Calculations on chalcopyrite CuInS₂ (#122) with EV93 yield a calculated smallest direct gap of 0.526 eV. As measured, CuInS2 (I-42d) has a band gap of 1.5 eV (optical absorption and thermoreflectance).
Calculations on the (001) surface of SnS (P4/nmm) (17.2 Å film) with MVS yield a calculated smallest direct gap of 1.132 eV. Measurements on bulk SnS (orthorhombic, Pnma) find a smallest direct gap of 1.3 eV.
With HSE06, we obtain for Sc₂Ga₄AlInO₁₂ (#5) (uniaxial [100] strain of +2%, laterally clamped) a calculated smallest direct gap of 4.521 eV.
Calculations on Mg₂HgZn₃Se₆ (#156) (constrained to the Mg₂HgZn₃S₆ lattice) with N12-SX yield a calculated smallest direct gap of 1.858 eV.
With LDA, we obtain for Hf₂Rh₂AsP (#115) a calculated smallest direct gap of 0.549 eV.
With DD-RSH-CAM, we obtain for CsLiSnBr₄Cl₂ (#5) ((001) plane strained biaxially by -1%) a calculated smallest direct gap of 5.408 eV.
Calculations on LiBa₂CuAs₂ (#187) (constrained to the LiBa₂CuSb₂ lattice) with r²SCAN yield a calculated smallest direct gap of 0.269 eV.
Calculations on CdGaSbS (#160) ((11-20) plane strained biaxially by -2.4%) with MS-PBEl yield a calculated smallest direct gap of 0.372 eV.
Calculations on In₂F₃ (#12) with HSE06 yield a calculated smallest direct gap of 2.872 eV.
With r²SCAN, we obtain for SrO₂ (#63) (constrained to the CaO₂ lattice) a calculated smallest direct gap of 3.385 eV.
Calculations on CdHg₂Zn₂S₅ (#119) (constrained to the CdHg₂Zn₂Se₅ lattice) with DSH yield a calculated smallest direct gap of 1.492 eV.
With DD-RSH-CAM, we obtain for MgNaAgSnS₄ (#82) (uniaxial [001] strain of +2.4%, laterally clamped) a calculated smallest direct gap of 3.324 eV.
With sX-LDA, we obtain for fcc Kr a calculated smallest direct gap of 8.140 eV. Experimentally, it has a band gap of 11.61 eV (solid).
With SCAN, we obtain for RbSnSb (#160) a calculated smallest direct gap of 0.362 eV.
Calculations on cubic KTaO₃ ((110) plane strained biaxially by -2%) with DD-PBE0 yield a calculated smallest direct gap of 4.215 eV. Experimentally, unstrained KTaO3 (Pm-3m) has a smallest direct gap of 4.35 eV (single crystal, spectroscopic ellipsometry).
Calculations on the (110) surface plane of zinc blende ZnPo (film thickness 11.1 Å) with optB86b-vdW yield a calculated smallest direct gap of 0.617 eV.
Calculations on KYF₄ (#123) with evGW0@PBEsol yield a calculated smallest direct gap of 10.97 eV.
With vdW-DF-C09, we obtain for CdZn₄O₅ (#139) (remark: doubtful: the gap is so narrow that the bands may be crossed or inverted) a calculated smallest direct gap of 1.636 eV.
Calculations on TiSn₃S₃Se₅ (#156) (uniaxially strained by -0.8% along [1-100]) with optB88-vdW (remark: doubtful: the cells may differ in a second way, such as a distortion that only some of them made, so their differences needn't come from the stated change) yield a calculated smallest direct gap of 0.396 eV.
With r²SCAN, we obtain for Ti4Ru6Bi2SbAs (Cm) (-1% biaxial strain in the (001) plane) a calculated smallest direct gap of 0.477 eV.
With r2SCAN+SOC, we obtain for MgZn3Se3Te (Amm2) (-1.5% biaxial strain in the (001) plane) a calculated smallest direct gap of 1.582 eV.
Calculations on delafossite CuGaO2 (R-3m) (+1.6% uniaxial strain along [0001]) with HISS yield a calculated smallest direct gap of 4.659 eV. Experimentally, CuGaO2 (Pna21) has an optical gap of 1.47 eV (at an unstated temperature, by diffuse reflectance, on a powder).
With LDA+SOC, we obtain for Ba₂AsPS₆ (#146) (constrained to the Ca₂AsPS₆ lattice) a calculated smallest direct gap of 1.156 eV.
Calculations on BaCaHgF₆ (#44) with DD-PBE0 yield a calculated smallest direct gap of 7.402 eV.
Calculations on Zn8SeTe7 (Pmm2) with HSE06 yield a calculated smallest direct gap of 1.949 eV.
Calculations on AuGaBrI3 (P1) with HSE06+D3(BJ) yield a calculated smallest direct gap of 2.981 eV and a hole mass (harmonic mean over directions) of 0.677 m_e.
Calculations on Pb₃CdSeTe₃ (#8) with v2-sregTM yield a calculated smallest direct gap of 1.012 eV.
Calculations on SnPb3O4 (I4mm) with DD-RSH-CAM yield a calculated smallest direct gap of 3.064 eV.
Calculations on SbNO (#24) (uniaxially strained by -1.5% along [001]) with HSE06 yield a calculated smallest direct gap of 2.938 eV, a hole mass (harmonic mean over directions) of 3.495 m_e, an energy relative to the unstrained cell of 0.280 meV/atom and a uniaxial stress, positive in tension of -0.285 GPa.
Calculations on Sr₂ScPO₆ (#139) (constrained to the Sr₂ScSbO₆ lattice) with HISS+SOC yield a calculated smallest direct gap of 5.695 eV.
Calculations on Bi2Te3 (Fmm2) with r2SCAN+D3(BJ) yield a calculated smallest direct gap of 0.660 eV. In the lab, Bi2Te3 (R-3m) shows a smallest direct gap of 0.18 eV.
Calculations on MnGeO₂ (#36) ((010) plane strained biaxially by -1%) with HSE06 yield a calculated smallest direct gap of 2.984 eV and a largest spin moment on one atom of 4.467 μB.